Computed values

We ran rVV10 on C<sub>4</sub>H<sub>5</sub>ClN<sub>2</sub>O<sub>4</sub> (space group P2<sub>1</sub>/c, #14) and found that its theoretical lowest direct bandgap is 2.954 eV.
We ran HSE06 on SrSe<sub>3</sub> (space group P-42<sub>1</sub>m, #113) and found that its theoretical lowest direct bandgap is 2.082 eV.
When C<sub>10</sub>H<sub>8</sub>As<sub>3</sub>O<sub>6</sub>V (space group C2, #5) is calculated with HSE06+D3(BJ), the theoretical lowest direct bandgap is 2.625 eV.
When Cs<sub>2</sub>LiInCl<sub>6</sub> (space group P-3m1, #164) (+0.75% uniaxial strain along [1-100]) is calculated with HSE06, the theoretical lowest direct bandgap is 5.096 eV, the elastic strain energy is 0.105 meV atom⁻¹ and the uniaxial stress (tension positive) is 0.139 GPa.
We ran HSE12s on GeSb2Te4 (space group R3m) (-2% biaxial strain in the (0001) plane) and found that its theoretical lowest direct bandgap is 0.369 eV.
We ran vdW-DF3-opt1 on LiAgGa2Te4 (space group I-4) (+3.6% uniaxial strain along [110]) and found that its theoretical lowest direct bandgap is 0.923 eV.
When Ca3Zn5O8 (space group P3m1) is calculated with HSE03, the theoretical lowest direct bandgap is 2.444 eV.
We ran r2SCAN0 on Ga2AlPSb2 (space group I-4m2) and found that its theoretical lowest direct bandgap is 2.188 eV.
When Ga2PSb (space group R3m) (-2.4% biaxial strain in the (0001) plane) is calculated with HSE06, the theoretical lowest direct bandgap is 0.353 eV, the elastic strain energy is 13.94 meV atom⁻¹ and the average in-plane normal stress (+ tensile, − compressive) is -3.964 GPa.
When tin sesquioxide (Sn<sub>2</sub>O<sub>3</sub>) (space group P2<sub>1</sub>/c, #14) (-0.75% biaxial strain in the (001) plane) is calculated with RS-DDH, the theoretical lowest direct bandgap is 2.537 eV.
We ran PBEsol on K<sub>2</sub>Sb<sub>2</sub>SSe<sub>3</sub> (space group P1, #1) (at 4 GPa) and found that its theoretical lowest direct bandgap is 0.750 eV.
When A-lanthanum oxide (+3% uniaxial strain along [11-20]) is calculated with HSE06, the theoretical lowest direct bandgap is 5.449 eV. As measured, La2O3 (C-form, Ia-3) has an optical gap of 5.6 eV (film, onset of strong absorption, UV absorption edge).
When AgBiSBr2 (space group Cmcm) (on the lattice of AgBiSCl2) is calculated with HSE06, the theoretical lowest direct bandgap is 1.453 eV.
When Cd7BeS6Se2 (space group P3m1) is calculated with HSE06, the theoretical lowest direct bandgap is 1.704 eV.
When CaCuAuGeS<sub>4</sub> (space group C2, #5) is calculated with HSE06, the theoretical lowest direct bandgap is 1.155 eV and the reciprocal of the direction-averaged inverse hole effective mass is 0.629 mₑ.
We ran HSE06 on BeTe (space group F-43m) (+2.25% shear strain between [110] and [001]) and found that its theoretical lowest direct bandgap is 4.240 eV, its elastic strain energy is 1.852 meV atom⁻¹ and its shear component of the stress tensor is 1.205 GPa. Measurements on unstrained BeTe (F-43m) find a smallest direct gap of 4.2 eV.
We ran HSE06 on ordered Si<sub>0.5</sub>Sn<sub>0.5</sub> (space group P6<sub>3</sub>mc, #186) (+2% biaxial strain in the (0001) plane) and found that its theoretical lowest direct bandgap is 0.518 eV, its elastic strain energy is 10.03 meV atom⁻¹ and its average in-plane normal stress (+ tensile, − compressive) is 2.866 GPa.
We ran HSE06 on BiSbO<sub>3</sub> (space group Pna2<sub>1</sub>, #33) (-1.5% uniaxial strain along [100]) and found that its theoretical lowest direct bandgap is 3.445 eV.
We ran evGW0@r2SCAN on MgBe<sub>2</sub>ZnS<sub>4</sub> (space group P-42m, #111) (-1% biaxial strain in the (001) plane) and found that its theoretical lowest direct bandgap is 4.838 eV.
We ran HSE06@PBE on IrTe<sub>6</sub>Br<sub>3</sub> (space group R-3c, #167) (on the lattice of IrTe6I3) and found that its theoretical lowest direct bandgap is 1.800 eV.
When CaTiPb<sub>2</sub>O<sub>6</sub> (space group F-43m, #216) (on the lattice of CaZrPb2O6) is calculated with HSE06 (remark: doubtful: two programs disagree under PBEsol), the theoretical lowest direct bandgap is 2.710 eV.
When cubic zinc telluride (+0.8% uniaxial strain along [111]) is calculated with HSE06, the theoretical lowest direct bandgap is 2.199 eV. In experiments on unstrained ZnTe (F-43m), the band gap is 2.39 eV (2 K).
We ran AK13 on BaMgB2O5 (space group #5) (biaxial ε∥ = -0.5%, (100) plane) and found that its theoretical lowest direct bandgap is 7.033 eV.
We ran PBEsol on ordered Ge<sub>0.25</sub>Si<sub>0.75</sub> (space group P-4m2, #115) (+2.4% uniaxial strain along [100]) and found that its theoretical lowest direct bandgap is 0.212 eV.